As measured, YNbO4 (C2/c) has a volume of 12.22 Å³/atom (diffraction). When fergusonite yttrium niobate (C2/c) is calculated with LDA, the volume per atom is 12 Å^3/atom.